Calculated properties

We ran DFT (r2SCAN) on Ti4GeC2S (P-6m2) and found that its n(C 2p) per atom summed over filled states is 3.4, its centre of gravity of the occupied C 2p states with respect to the Fermi energy is -3.70 eV, its n(S 3p) per atom summed over filled states is 4.6 and its centre of gravity of the occupied S 3p states with respect to the Fermi energy is -5.27 eV. We ran DFT (r2SCAN) on CuSb₃(PO₄)₆ (R3, no. 146) and found that its mean Cu on-site force constant is 301 N/m, its mean Sb on-site force constant is 636 N/m, its mean P on-site force constant is 984 N/m and its mean O on-site force constant is 367 N/m. When interstitial O in AgTaO3 (R-3c) is calculated with r²SCAN with HSE06 band edges, the unpaired electron number in the q = +1 state is 1, the unpaired electron number in the q = 0 state is 0.00, the unpaired electron number in the q = -1 state is 1 and the unpaired electron number in the q = -2 state is 0.00. We ran DFT (r2SCAN) on HfAs₈O₁₈ (C2/c, no. 15) and found that its computed smallest direct gap is 4.25 eV and its computed band-gap energy (incl. SOC) is 4.11 eV. When Sr₂GaTaO₆ (C2/m, no. 12) (temperature: 600 K) is calculated with DFT (r2SCAN), the percentage ratio of third-order to harmonic forces under classical thermal sampling is 20, the percent of heat-carrying phonon scattering due to four-phonon processes is 24 and the percentage contribution of tunneling to thermal conductivity is 30. When Bi4Mn3ScO12 (C2) is calculated with r²SCAN+U, the ΔE_hull is 29 meV per atom, the density ρ is 8.04 g/cm3 and the spin-orbit-corrected formation energy per atom is -1.828 eV/atom. We ran r²SCAN-L on Ru substituting for In in CuAu-ordered CuInS2 (P-4m2) (1 in 8) (remark: doubtful: it includes the strain energy of another functional's geometry) and found that its energy of substitution is 2.18 eV. We ran hybrid DFT (HSE06) on delafossite ScCuO₂ (R-3m, no. 166) and found that its unit-cell edge length a is 3.229 angstrom, its c-axis lattice parameter is 17.11 angstrom, its density ρ is 4.532 g/cm3, its average nearest-neighbour interatomic distance is 1.908 angstrom and its Cu–neighbour distance averaged over the 2 closest atoms is 1.837 angstrom. Experimentally, ScCuO2 (R-3m) has a = 3.22, c = 17.1 Å (3-layer polytype, powder). When CaRhGe₂ (Cmcm, no. 63) is calculated with DFT (r2SCAN), the calcium 3d density of states at the Fermi energy per eV per calcium atom is 0.27, the rhodium 4d density of states at the Fermi energy per eV per rhodium atom is 0.48, the germanium 4s density of states at the Fermi energy per eV per germanium atom is 0.066 and the germanium 4p density of states at the Fermi energy per eV per germanium atom is 0.32. We ran DFT (r2SCAN) on ZrTa3C4 (Pm-3m) and found that its phonon energy at 50% accumulation of the 77 K electrical resistivity is 12 meV. We ran hybrid DFT (HSE06) on RbMgVBr₆ (C2, no. 5) and found that its magnitude of the largest V magnetic moment within atomic spheres is 1.84 Bohr magnetons. When interstitial H in Pt2SnS6 (C2/m) is calculated with r²SCAN+rVV10 with HSE06 band edges, the trap level Et − Ev (+1/0) is 1.24 eV, the trap depth Ec − Et (+1/0) is 0.69 eV, the trap level Et − Ev (0/-1) is 1.33 eV and the trap depth Ec − Et (0/-1) is 0.59 eV. When AlTeI (C2/m, no. 12) is calculated with r²SCAN+rVV10, the Al–I nearest-neighbor distance is 2.49 angstrom and the Al–Te nearest-neighbor distance is 2.67 angstrom. We ran r²SCAN+rVV10 on Ca₂ZnSb₂ (Ibam, no. 72) and found that its √⟨u²⟩ per Cartesian component for Ca at 0 K is 0.057 angstrom, its √⟨u²⟩ per Cartesian component for Zn at 0 K is 0.048 angstrom and its √⟨u²⟩ per Cartesian component for Sb at 0 K is 0.041 angstrom. We ran hybrid DFT (HSE06) on Mg₂Sc₆O (Fm-3m, no. 225) and found that its computed Eg is 0.00 eV. We ran DFT (r2SCAN) on V₂MnNi₉ (P4/mmm, no. 123) and found that its avg. Bader charge (V) is 1.16 e, its avg. Bader charge (Mn) is 0.71 e and its avg. Bader charge (Ni) is -0.34 e. When SrMn3I8 (R-3m) is calculated with r²SCAN+U+rVV10, the Mn–I nearest-neighbor distance is 2.95 angstrom and the Sr–I nearest-neighbor distance is 3.18 angstrom. When SrCaMgSbAs (Cmc21) is calculated with DFT (r2SCAN), the refractive index for light polarized along the a axis is 2.907, the refractive index nb (E ∥ b) is 2.898 and the refractive index for polarisation parallel to the c-axis is 2.850. When K₂Ca₂NpO₆ (C2/m, no. 12) is calculated with DFT (r2SCAN), the computed Eg is 2.24 eV. When LaAcO₂Te (I4mm, no. 107) is calculated with DFT (r2SCAN) (remark: without LO-TO splitting), the top zone-centre optical mode is 407 cm⁻¹. We ran DFT (r2SCAN) on the (01-1) face of Fe₁₃Si₂ (P-1, no. 2) and found that its electron work function is 4.05 eV. We ran hybrid DFT (HSE06) on InGaTeO₆ (P4₂nm, no. 102) and found that its computed smallest direct gap is 2.76 eV, its density ρ is 6.67 g/cm3 and its energy above the convex hull of competing phases is 38 meV per atom. We ran r²SCAN+rVV10 on trigonal GeO₂(10-10) grown on Nb(110) (remark: this method missed its lab check) and found that its film electronic permittivity (out-of-plane) is 3.00. When ordered Ba₀.₅Sr₀.₅Al₂O₄ (Imm2, no. 44) is calculated with DFT (r2SCAN), the computed electronic band gap Eg in the nonpolar reference state is 4.26 eV. We ran r²SCAN+rVV10 on Ba5WN5 (C2/m) and found that its elastic constant C44 is 7.1 GPa, its elastic constant C55 is 16.9 GPa, its elastic constant C66 is 27.5 GPa, its elastic constant C15 is 0.6 GPa, its elastic constant C25 is -2.1 GPa and its elastic constant C35 is 5.5 GPa. When InGaSe₃ (Cmc2₁, no. 36) is calculated with r²SCAN+rVV10, the Vzz(In) is 2.79 ×10²¹ V/m², the ηQ(In) is 0.65, the modulus of the indium nuclear quadrupole coupling e²Qq/h is 52.1 MHz, the In NQR frequency ν_NQR (highest line) is 8.38 MHz, the Vzz(Ga) is 3.30 ×10²¹ V/m² and the ηQ(Ga) is 0.86. When KBaHg₆ (P-6m2, no. 187) is calculated with DFT (r2SCAN), the visible light transmittance of a 10 nm film is 63 %, the energy width ΔE of the hyperbolic window is 0.00 eV and the average interband dielectric loss factor ε″ over the 800–2500 nm band is 27. We ran r²SCAN+U on K₂CoP₄O₁₂ (Cc, no. 9) and found that its density ρ is 2.88 g/cm3. When BaV2O5 (Pmmn) is calculated with r²SCAN+U, the Néel temperature is 41 K, the mean-field ordering temperature is 105 K, the Weiss temperature is 18 K, the magnon bandwidth W is 78 meV and the max. magnon speed is 14 km/s. We ran r²SCAN+rVV10 with HSE06 band edges on a fluorine-on-selenium substitution (F_Se) in Ba₂TeSe₂ (I4/mmm, no. 139) and found that its unpaired electron number in the q = +1 state is 0.00, its unpaired electron number in the q = 0 state is 1 and its unpaired electron number in the q = -1 state is 0.00. When HgInGaTe₄ (I-4, no. 82) is calculated with r²SCAN+rVV10, the G is 17.3 GPa, the Young's modulus of elasticity is 44.0 GPa, the Poisson's ratio σ is 0.27, the density ρ is 6.39 g/cm3, the incompressibility K is 31.8 GPa and the Ranganathan–Ostoja-Starzewski anisotropy index is 0.86. When the (121) surface of NdScO3 (Pnma) is calculated with r²SCAN+U, the surface formation energy is 1.34 J/m^2.